Q: What does r2SCAN give for the point defect Zn$_{\mathrm{In}}$ (site 2 of 5) in Sr$_{2}$MgIn$_{7}$ [P$\bar{4}$m2] (site fraction 1/28)?
A: The energy of substitution is 0.06 eV.

Q: What does r2SCAN give for Th$_{2}$AlH$_{4}$ [I4/mcm]?
A: The imaginary dielectric function ε$_{2}$ (interband only) at 3 eV is 7.7 and the imaginary dielectric function ε$_{2}$ (interband only) at 5 eV is 10.

Task: estimate the r2SCAN+rVV10 with HSE06 band edges result for Fd-3m Ca2Ta2O7(110) on F-43m CdS(110).
Answer: valence band discontinuity ΔE$_{v}$ (positive if higher in Ca$_{2}$Ta$_{2}$O$_{7}$) 0.33 eV and conduction band discontinuity ΔE$_{c}$ (positive if higher in Ca$_{2}$Ta$_{2}$O$_{7}$) 1.93 eV

Q: What does HSE06 + SOC give for valence-band holes in Ge$_{2}$TeS$_{2}$ [Cc]?
A: The thermopower at 600 K for a doping level of 1e+18 cm⁻³ is 643 uV/K, the thermopower at 600 K for a doping level of 1e+19 cm⁻³ is 445 uV/K, the thermopower at 600 K for a doping level of 1e+20 cm⁻³ is 257 uV/K and the thermopower at 600 K for a doping level of 1e+21 cm⁻³ is 102 uV/K.

Task: estimate the r2SCAN result for Mg$_{6}$Se$_{5}$S [C2/m].
Answer: α$_{h}$ 2.29, hole polaron binding energy 95 meV and average LO phonon energy 40 meV

Q: What does r2SCAN give for MnCo$_{6}$P$_{4}$ [P$\bar{6}$m2]?
A: The bulk modulus B is 218 GPa.

Q: What does HISS give for the point defect H$_{\mathrm{i}}$ (q = 0) in CoCrFeO$_{4}$ [Imma] (supercell size: 28 atoms) (remark: not the ground state)?
A: The M$_{tot}$ per cell is 43 μ_B and the largest local magnetic moment (spin contribution) is 4.093 μ_B.

Q: What does r2SCAN give for Ca$_{2}$Rh$_{4}$Sn$_{3}$Ge [P$\bar{4}$m2]?
A: The V/N is 20.5 Å³/atom.

Q: What does r2SCAN give for Ba$_{4}$AgCuO$_{6}$ [Cmcm] (300 K)?
A: The lattice thermal conductivity (κ$_{l}$) along [100] is 3.7 W/(m K), the b-axis lattice thermal conductivity is 3.2 W/(m K) and the lattice part of the thermal conductivity along c is 3.3 W/(m K).

Task: estimate the r2SCAN result for CaZr$_{2}$Zn$_{6}$ [P6/mmm].
Answer: imaginary dielectric function ε$_{2}$ (interband only) at 0.5 eV 55, imaginary dielectric function ε$_{2}$ (interband only) at 0.75 eV 56, imaginary dielectric function ε$_{2}$ (interband only) at 1 eV 38, imaginary dielectric function ε$_{2}$ (interband only) at 1.25 eV 29, imaginary dielectric function ε$_{2}$ (interband only) at 1.5 eV 23 and imaginary dielectric function ε$_{2}$ (interband only) at 2 eV 14

Task: estimate the r2SCAN+rVV10 result for BaSiF$_{6}$(11$\bar{2}$0) [R$\bar{3}$m] on a MoTe$_{2}$(0001) [P6$_{3}$/mmc] substrate.
Answer: W$_{sep}$ 0.238 J/m², shortest nearest-neighbour distance across the interface 3.12 Å and potential step due to the interface dipole 0.0664 eV

Task: estimate the r2SCAN result for TlC$_{3}$ON$_{3}$ [C2/c].
Answer: C$_{11}$ 24.0 GPa, C$_{12}$ 7.1 GPa, C$_{13}$ 4.7 GPa, C$_{22}$ 20.8 GPa, C$_{23}$ 12.3 GPa and C$_{33}$ 22.6 GPa

Q: What does r2SCAN+rVV10 and r2SCAN give for BaAgBiSe$_{3}$ [P2$_{1}$/m]?
A: The electron Fröhlich coupling constant is 1.48, the electron polaron binding energy is 29 meV, the α$_{h}$ is 3.05, the hole polaron binding energy is 62 meV and the average LO phonon energy is 19 meV.

Q: What does r2SCAN+rVV10 give for Ba$_{4}$Pt [P2/m]?
A: The g(E$_{F}$) is 0.50 per eV per atom.

Q: What does r2SCAN+rVV10 give for In6Ga2SeS7 [R3m]?
A: The maximum M$_{2}$ (longitudinal acoustic mode) is 853.50 10⁻¹⁵ s³/kg, the Brillouin figure (n⁷p²/ρv)_max is 1681 10⁻⁹ m² s/kg, the mean refractive index change per unit pressure is 63.96 10⁻³ per GPa and the highest photoelastic stress coefficient is 102.96 per TPa.

Task: estimate the r2SCAN+rVV10 result for C13H11BrF3NO4 [P-1].
Answer: m$_{h}$* (8° from b) 2.5 m0 and hole eff. mass (13° from a) 12 m0

Task: estimate the r2SCAN result for cementite-type Pd$_{3}$P.
Answer: bulk resistivity times mean free path along the axis where the product is largest 20.3 ×10⁻¹⁶ Ω m²

Q: What does r2SCAN+rVV10 give for (ClO$_{2}$)SbF$_{6}$ [P2/c]?
A: The C$_{46}$ is -2.4 GPa.

Task: estimate the r2SCAN result for Fe3Co4 [R3].
Answer: V/N 11.3 Å³/atom

Q: What does r2SCAN give for InGaRhS$_{4}$ [Imma]?
A: The bulk resistivity times mean free path along the axis where the product is largest is 48.6 ×10⁻¹⁶ Ω m².

Q: What does HSE06 give for the (100) surface of cubic SrSnO3 [Pm-3m] (ending in SnO2 over SrO, from the bulk band edges)?
A: The valence band maximum below the vacuum level is 6.04 eV.
In experiments on SrSnO3 (Pnma), the surface ionisation energy is 7.923 eV (film, 11 nm, in situ UPS).

Q: What does r2SCAN+rVV10 give for Ba6AsSe2Cl3 [C2/m]?
A: The Ba 5d projected DOS at the Fermi level (states/eV per Ba atom) is 0.58, the As 4s projected DOS at the Fermi level (states/eV per As atom) is 0.001, the As 4p projected DOS at the Fermi level (states/eV per As atom) is 0.045, the Se 4p projected DOS at the Fermi level (states/eV per Se atom) is 0.028 and the Cl 3p projected DOS at the Fermi level (states/eV per Cl atom) is 0.023.

Task: estimate the r2SCAN+rVV10 result for BaAg$_{2}$Cl$_{6}$ [Immm].
Answer: shear modulus G 11.5 GPa, Young's modulus 31.4 GPa, Poisson's coefficient ν 0.37, density ρ 4.01 g/cc, modulus of hydrostatic compression 38.0 GPa and universal elastic anisotropy index 1.5

Task: estimate the r2SCAN result for LaPdPt$_{2}$Ga$_{2}$ [Cmmm].
Answer: modulus of the palladium nuclear quadrupole coupling e²Qq/h 48.2 MHz, position of the highest-frequency peak in the palladium NQR spectrum 14.4 MHz, electric field gradient V$_{zz}$ at Ga -7.97 ×10²¹ V/m², asymmetry parameter η of the Ga EFG tensor 0.15, modulus of the gallium nuclear quadrupole coupling e²Qq/h 33.0 MHz and position of the highest-frequency peak in the gallium NQR spectrum 16.5 MHz